| Formula | Space group | System | Functional | Calculated E_gap [eV] | observed |
|---|---|---|---|---|---|
| orthorhombic PdS2 | Pbca | on the r2SCAN+rVV10 structure | HSE06 with spin-orbit coupling | 0.86 | band gap = 0.7 eV |
| As3 Sb1 Te6 | P2_1/m | - | r2SCAN+D4 | 0.45 | - |